{"compound": "Y₂O₃ (yttrium oxide)", "space_group": "R-3c, No. 167", "system": "temperature: 300", "method": "Boltzmann equation in the hybrid HSE06", "average lattice thermal conductivity at 300 K from the Boltzmann transport equation (HSE06) [W m-1 K-1]": 13.07, "HSE06 lattice thermal conductivity along the least conductive direction at 300 K [W m-1 K-1]": 12.5, "HSE06 Boltzmann-transport lattice thermal conductivity anisotropy (highest/lowest direction) at 300 K": 1.07, "mean frequency-normalised phonon linewidth at 300 K from HSE06 Boltzmann transport [%]": 1.70, "coherence (tunnelling) conductivity normalised to total κ_L at 300 K (HSE06 + BTE) [%]": 3.00, "measured": "Y2O3 (Ia-3): thermal conductivity = 12.72 W/(m K) (300 K)"}